Calculated properties

Formula & Space group & Case & Method & Remark & Calculated bandgap energy [eV] & experimental value \\
\hline
tetragonal MgTiCu$_{4}$Zn$_{2}$ & P4/mmm & - & DFT-r2SCAN & - & 0.00 & - \\
hexagonal TlGaSSe & P6$_{3}$mc & (0001)-plane biaxial strain: +2.4% & TPSSh & doubtful & 0.29 & - \\
monoclinic CdTcO$_{4}$ & C2/c & - & DFT-HSE06 & - & 1.65 & - \\
orthorhombic Sr$_{3}$YSe$_{4}$ & Cmmm & - & r2SCAN+rVV10 & - & 0.00 & - \\
triclinic C$_{32}$H$_{28}$N$_{4}$NiO$_{8}$ & P$\bar{1}$ & - & DFT-HSE06 & - & 3.60 & - \\
tetragonal AgCd$_{2}$AlSe$_{4}$ & I$\bar{4}$2m & - & GW (G₀W₀@r2SCAN) & - & 2.05 & - \\
tetragonal CuBe$_{2}$GaSe$_{4}$ & I$\bar{4}$ & - & DD-RSH-CAM with spin-orbit coupling & - & 2.96 & - \\
orthorhombic NiTe$_{5}$ & Cmmm & - & DFT-HSE06 & - & 0.00 & - \\
rhombohedral HfTi$_{4}$S$_{8}$ & R$\bar{3}$m & - & DFT-HSE06 & - & 0.00 & - \\
rhombohedral CuVO$_{3}$ & R3c & - & r2SCAN+U & - & 0.00 & - \\
orthorhombic AgPSe & Pnma & - & DFT-HSE06 & - & 0.00 & - \\
TlMnCl3 & Pnma & - & DFT-HSE06 & - & 5.24 & - \\
tetragonal SrSc$_{3}$Zn$_{2}$ & P4/mmm & - & HSE03+SOC & - & 0.00 & - \\
tetragonal Bi$_{2}$InO$_{4}$Br & P4/mmm & - & DFT-HSE06 & - & 2.49 & - \\
orthorhombic SrZn$_{2}$O$_{3}$ & Immm & - & DD-r2SCANH with spin-orbit coupling & - & 4.00 & - \\
monoclinic Be$_{2}$Si$_{2}$P$_{3}$As & C2 & - & PBEsol0 & - & 2.30 & - \\
rhombohedral K$_{3}$Er$_{3}$ZrS$_{8}$ & R$\bar{3}$m & - & r2SCAN+rVV10 & 4f levels left out & 2.15 & - \\
rhombohedral Y$_{2}$MgSnO$_{6}$ & R3 & - & DFT-HSE06 & - & 5.43 & - \\
rhombohedral KLiNb$_{2}$S$_{6}$ & R3 & (10$\bar{1}$0)-plane biaxial strain: +2% & DFT-HSE06 & - & 2.00 & - \\
orthorhombic Li$_{2}$PtO$_{3}$ & Fddd & - & G0W0 with spin-orbit coupling & - & 4.04 & Li2PtO3 (C2/m): band gap = 2.3 eV (UV-visible reflectance) \\
orthorhombic Ba$_{2}$BiInSe$_{5}$ & Cmc2$_{1}$ & - & r2SCAN+rVV10 & - & 1.41 & optical gap = 1.4 eV (powder, 298 K, diffuse reflectance) \\
Cs3SbSe3 & P213 & - & DFT-HSE06 & - & 3.09 & - \\
orthorhombic MgZnSi$_{2}$O$_{6}$ & I222 & - & HSE12s & - & 6.23 & - \\
trigonal SrVSeO$_{6}$ & P$\bar{3}$1c & - & DFT-HSE06 & - & 2.95 & - \\
Sr-åkermanite (Sr2MgSi2O7) & P-421m & on the r2SCAN structure & G₀W₀@r2SCAN & - & 7.72 & optical gap = 7.29 eV (powder, 10 K, host exciton peak in synchrotron VUV excitation spectrum) \\
BaSrLa2N2O2 & R3m & 1 + 1 superlattice & DFT-PBEsol & - & 1.01 & - \\
hexagonal LiBeSb & P6$_{3}$mc & - & DFT-r2SCAN & - & 1.12 & - \\
hexagonal Sc$_{3}$PtRh$_{2}$Ga$_{3}$ & P$\bar{6}$2m & - & DFT-HSE06 & - & 0.00 & - \\
cubic Cu$_{3}$AsS$_{4}$ & P$\bar{4}$3m & - & MVS & - & 0.00 & Cu3AsS4 (phase not stated): band gap = 1.24 eV (298 K) \\
tetragonal MnCoGe$_{4}$ & I4/m & - & DFT-r2SCAN & - & 0.00 & - \\
rhombohedral Bi$_{3}$ScS$_{6}$ & R$\bar{3}$ & - & DFT-HSE06 & - & 2.35 & - \\
LaAg2BiS4 & P2/m & - & DFT-r2SCAN & - & 0.95 & - \\